DFT results

Crystal; Space group; System; Theory; Remark; Result; measured
Sr2NbO3N; Cc; -; r2SCAN+rVV10; -; "D_calc 5.28 g/cm^3; cohesive energy per atom 6.15 eV per atom"; -
RbCu2F6; I41/amd; -; r2SCAN+rVV10; -; "largest site-resolved magnetic moment 0.98 Bohr magnetons; saturation magnetisation μ_0M_s 0.00 T; abs(P(EF)) 0.0 %; energy gain of the FM state over the most stable alternative spin configuration -40 meV per magnetic atom"; -
Ga7As5Se2I2; Imm2; -; r2SCAN+rVV10; -; average volume per atom 25.7 Å^3/atom; -
Cd2P3I; C2/c; -; r2SCAN+rVV10; -; low-frequency dielectric constant 16.3; -
Li3Cd2Cl7; P-1; -; r2SCAN+rVV10; -; "D_calc 3.24 g/cm^3; cohesive energy per atom 3.14 eV per atom"; -
BaSnF4; P21/c; -; r²SCAN; -; "D_calc 4.63 g/cm^3; ΔE vs. competing phases 48 meV per atom; cohesive energy per atom 4.76 eV per atom"; BaSnF4 (tetragonal, P4/nmm): density = 5.15 g/cm³ (X-ray density)
Ba2PbTiO6; Amm2; -; r2SCANh; -; calculated energy band gap 1.63 eV; -
NiAl; P4/mmm; same cell size and shape as NiCu; GGA-PBEsol; -; lowest zone-center optical phonon frequency (negative if imaginary) 272.6 cm-1; -
beta-Mg2Si; -; [111] axis strained by +2.4%, remaining dimensions unchanged; r²SCAN; -; "strain energy Es 4.555 meV per atom; tension-positive uniaxial stress 2.799 GPa"; -
cubic SiP2; -; B_i^{0}, calculated in a cell of 24 atoms; GGA-PBE; -; D(E) averaged from about 0.4 eV below to about 0.4 eV above EF 0.107 states/eV per atom; -
cubic perovskite BaCrO3; -; -; r²SCAN; -; average volume per atom 12.0 Å^3/atom; -
BiCrCl6; P-31c; -; r2SCAN+rVV10; -; "D_calc 3.71 g/cm^3; ΔE vs. competing phases 25 meV per atom; cohesive energy per atom 3.15 eV per atom"; -
VBe2; Fd-3m; -; r²SCAN; -; average volume per atom 9.6 Å^3/atom; -
Pb2HfTiO6; Pmm2; biaxial ε∥ = -1%, (001) plane; GGA-PBE; -; "distance from oxygen to the furthest atom in its first coordination sphere 2.089 Å; lattice strain perpendicular to the (001) planes 2.219 %"; -
U2RhC2; I4/mmm; -; r²SCAN; -; "largest site-resolved magnetic moment 1.18 Bohr magnetons; saturation magnetisation μ_0M_s 0.41 T; abs(P(EF)) 73 %; energy gain of the FM state over the most stable alternative spin configuration 22 meV per magnetic atom"; -
ordered MoSe0.75Te1.25; Pm; P_Te (site 2 of 5), x_P = 20%; r2SCAN+rVV10; -; D(E) averaged from about 0.4 eV below to about 0.4 eV above EF 0.323 states/eV per atom; -
Li2CoSiO4; I-4; -; r2SCAN+U; -; D_calc 3.33 g/cm^3; -
Ba3Er2O6; R-3c; -; HSE; -; "D_calc 7.26 g/cm^3; ΔE vs. competing phases 16 meV per atom"; -
wurtzite AlN; P63mc; at 2 GPa; PET-OMat-S (machine-learned potential); -; lowest zone-center optical phonon frequency (negative if imaginary) 230.1 cm-1; -
La2Pt2I; P63/mmc; -; r2SCAN+rVV10; -; "current spin polarisation (positive for majority spin) 0.0 %; root mean square Fermi velocity 2.50 10⁵ m/s; lowest intraband plasma frequency over all polarization directions 2.18 eV; ρλ product 20.6 10⁻¹⁶ Ω m²; (ρλ)_min (best transport axis) 17.8 10⁻¹⁶ Ω m²; resistivity–mean free path product along the least favorable axis 30.0 10⁻¹⁶ Ω m²"; -
La2GaAlO6; R-3; -; HSE; -; calculated smallest direct gap 5.84 eV; -
BaLa2Sn3O10; P4/mmm; -; the Bethe-Salpeter equation (on r2SCAN's bands); -; "S1 exciton binding energy (BSE) 0.278 eV; first bright exciton energy above S1 43 meV"; -
Mn2OSe; P-4m2; -; r2SCAN+rVV10; -; average volume per atom 16.9 Å^3/atom; -
CaTaN2; R-3m; -; r²SCAN; -; "width of the transparency window above the lowest plasmon 0.00 eV; spectral bandwidth of optical hyperbolicity 0.47 eV; C*ab 2; L* value 57; color coordinate a* 2; yellowness (b*) 0.00"; -
LiZn2AlTe4; I-42m; -; r2SCAN+rVV10; -; "D_calc 4.88 g/cm^3; cohesive energy per atom 3.02 eV per atom"; -
NaLiTiMoO6; R3; -; revPBE; doubtful: it includes the strain energy of another functional's geometry; formation enthalpy -2.15 eV per atom; -
LiNbOCl4; C2; -; HSE; -; calculated energy band gap 3.78 eV; -
PbSb2O6-type CaSb2O6; P-31m; -; r²SCAN; -; "D_calc 5.24 g/cm^3; ΔE vs. competing phases -78 meV per atom; cohesive energy per atom 4.76 eV per atom"; -
LuBi2O4Br; P4/mmm; -; GGA-PBE; -; average volume per atom 18.0 Å^3/atom; volume = 16.82 Å³/atom (diffraction)
TiTaC2; R-3m; -; r²SCAN; -; formation enthalpy -0.95 eV per atom; -
DyYO2Te; P21/c; -; r²SCAN; -; formation enthalpy -3.28 eV per atom; -
Hf4CN3; I4/mmm; wavelength: 800, thickness: 10; GGA-PBEsol; -; "minimum principal-axis plasma energy ħω_p,min 5.45 eV; intermediate-to-maximum principal plasma frequency ratio 1; width of the transparency window above the lowest plasmon 0.00 eV; 800 nm reflectivity 93 %; plasmonic figure of merit −ε′/ε″ at 800 nm 5.28; L* value 89"; -